formula	space group	system	method	remark	result	lab value
monoclinic La₄SiTe₃	P2/c	-	r²SCAN+rVV10	-	average atomic basin volume of lanthanum from Bader analysis 24.6 Å3; average atomic basin volume of silicon from Bader analysis 37.6 Å3; average atomic basin volume of tellurium from Bader analysis 43.0 Å3	-
Ag2VSe4	P-42m	-	r²SCAN+rVV10	-	shear modulus G 6.6 GPa; modulus of elasticity 18.2 GPa; Poisson coefficient 0.37; theoretical density 5.12 g/cm3; bulk modulus 21.3 GPa; A^U 6.7	-
cubic YInF₆	Fm-3m	Sn at the In position	r²SCAN with HSE06 band edges	-	zero-phonon line for hole capture in charge state -1 6.01 eV; lattice reorganization energy λ (h⁺ capture, initial q = -1) 2.24 eV; average phonon energy for hole capture in charge state -1 50 meV; S (Huang–Rhys, lower bound) for h⁺ capture at q = -1 45.1; classical barrier height E_b for nonradiative h⁺ capture at q = -1 1.59 eV; luminescence band maximum for radiative capture of a hole by the defect with charge -1 3.77 eV	-
tetragonal NbPt₆Ag	P4/mmm	-	r²SCAN	-	imaginary part of the interband dielectric function at 0.5 eV 30; imaginary part of the interband dielectric function at 0.75 eV 40; imaginary part of the interband dielectric function at 1 eV 54; imaginary part of the interband dielectric function at 1.25 eV 46; imaginary part of the interband dielectric function at 1.5 eV 39; imaginary part of the interband dielectric function at 2 eV 49	-
tetragonal NdPt₂B₂C	I4/mmm	-	r²SCAN	4f moments left out	net spin moment 0.00 μB/atom	-
hexagonal FeB₂	P6₃/mmc	-	r²SCAN	-	ω_p 2.51 eV; rms band velocity at the Fermi level 2.62 ×10⁵ m/s; λ × ρ_0 22.1 ×10⁻¹⁶ Ω m²; ħω_p,min 1.98 eV; largest principal plasma frequency 3.32 eV; ρ_0λ along the best axis 13.8 ×10⁻¹⁶ Ω m²	-
tetragonal Y₂Ti₂O₅Se₂	I4/mmm	electron transport	r²SCAN + SOC	The undoped crystal's own electrons and holes change the coefficient by 10 μV/K or more up to 10¹⁹ per cm³ at 600 K and up to 10²⁰ at 900 K, and the second set's often at heavier doping and lower temperature too. Those values hang on the gap, and on giving electrons and holes the same relaxation time. r2SCAN usually makes a gap too narrow. HSE06 gives these bands a gap of 1.13 eV	thermopower at 600 K for a doping level of 1e+18 cm⁻³ -127 uV/K; thermopower at 600 K for a doping level of 1e+19 cm⁻³ -380 uV/K; thermopower at 600 K for a doping level of 1e+20 cm⁻³ -235 uV/K; thermopower at 600 K for a doping level of 1e+21 cm⁻³ -61 uV/K	-
monoclinic Sn₃O₄	P2₁/c	-	N12-SX	-	calculated E_gap 2.63 eV	Sn3O4 (P21/c): band gap = 2.46 eV (powder, nanostructure, UV-vis diffuse reflectance)
Ag₀.₇₃₃Cu₀.₂₆₇AlO₂	R-3m	random substitutional alloy	HSE06	-	calculated E_gap 2.87 eV	-
P2₁/c TlAsS₂(001)/F-43m InP(100) interface	-	-	r²SCAN+rVV10	-	work of interfacial separation 0.498 J m-2; minimum atom–atom distance between film and substrate 2.59 Å; interface dipole barrier -0.711 eV	-
tetragonal YCu₂Ga₂	I4/mmm	-	WC	-	average volume per atom 16.7 Å3/atom	-
trigonal Rb₃Cu₂PdCl₉	P-3m1	-	r²SCAN+U	-	μ_0M 0.001 T; spin polarization ratio at the Fermi level -81 %	-
tetragonal LaNbRu₂	P4/mmm	-	r²SCAN	-	electric field gradient V_zz at La -22.6 ×10²¹ V/m²; La-site field-gradient asymmetry parameter 0.00; abs(C_Q) for La 113 MHz; frequency of the uppermost La NQR line 24.2 MHz; electric field gradient V_zz at Nb 1.39 ×10²¹ V/m²; Nb-site field-gradient asymmetry parameter 0.00	-
La3Ir0.5Ta0.5O7	Cmcm	random alloy	r²SCAN	-	mean abs. μ_spin in Ir spheres 0.80 Bohr magnetons	-
cubic CdZn₃O₄	P-43m	temperature: 300, mass of: Cd, mass: 24.3	Boltzmann equation in the hybrid HSE06, with Cd's mass set to 24.3	-	wave-like tunneling fraction of κ_L at 300 K from the HSE06 Boltzmann transport equation with one element's atomic mass altered 1.35 %; four-phonon scattering fraction for heat-carrying phonons at 300 K (BTE, HSE06, one element's mass changed) 9.5 %; 50% heat accumulation mean free path Λ_50 at 300 K from the Boltzmann transport equation (HSE06, mass substitution on one element) 114.2 nm; κ_L along a at 300 K (HSE06 BTE, one element's mass changed) 27.31 W/(m·K); HSE06 phonon thermal conductivity in the b direction at 300 K from Boltzmann transport theory with one element's mass artificially altered 27.31 W/(m·K); c-axis lattice thermal conductivity κ_l at T = 300 K from Boltzmann transport with the HSE06 hybrid functional and a modified mass for one element 27.31 W/(m·K)	-
hexagonal NaO	P6₃/mmc	under 4.5 GPa	AM05	-	min. optical phonon freq. at Γ (imag. as negative) 117.2 cm^-1; orientationally averaged electronic relative permittivity ε_r,∞ 2.652; polarization-averaged long-wavelength refractive index 1.628; birefringence (n_e − n_o) 0.203	-